Calculated properties

With r²SCAN+rVV10 with HSE06 band edges, we obtain for a V_Te center in Sb2TeSe2 (R3m) (under the most favorable growth conditions for the defect) (remark: further charges may be stable) a formation energy with Fermi level at valence band top (charge +2) of 0.61 eV and a formation energy with Fermi level at valence band top (charge 0) of 1.35 eV. With RPA+ on HSE06's orbitals, we obtain for Au migration by the interstitial mechanism in AlAs (zinc-blende, charge +1) a migration barrier (in all three dimensions) of 0.22 eV. With HSE06, we obtain for Rh7V (Fm-3m) a lowest optical phonon at the zone centre (negative if imaginary) of 90.24 cm⁻¹. Calculations on 1T-niobium(IV) selenide (external pressure of 8 GPa) with r²SCAN+D3(BJ) yield a calculated band gap of 0.00 eV. In experiments on NbSe2 (P63/mmc) at ambient pressure, the band gap is 0 eV (a metal, no gap).